formula	space group	case	method	volume [Å³/atom]	experiment
MgAg8Ga6	#148	-	DFT-r2SCAN	18	-
MgZnBeO3	#61	-	DFT-r2SCAN	10	-
SrNiIn4	#63	-	DFT-r2SCAN	23	-
Sr4LaTe5	#139	-	r2SCAN+rVV10	36	-
Ra2SO	#44	-	HISS	30	-
C18H24N2O4	#2	-	HSE06+D3	9	volume = 9.02 Å³/atom (93 K, diffraction)
Ti3Ta3Al2C4	#164	-	PET-MAD-S 1.6 (machine-learned potential)	13	-
LaYCN2O2	#156	at 20 GPa	DFT-PBEsol	13	-
HgSiN2	#122	-	DFT-PBEsol	12	-
HfRhPdGa	#216	-	DFT-r2SCAN	16	-
C10Br8N2	#14	at 3 GPa	r2SCAN+D3(BJ)-ATM	18	-
Cs4Hg2ZnBi2	#12	-	r2SCAN+rVV10	44	-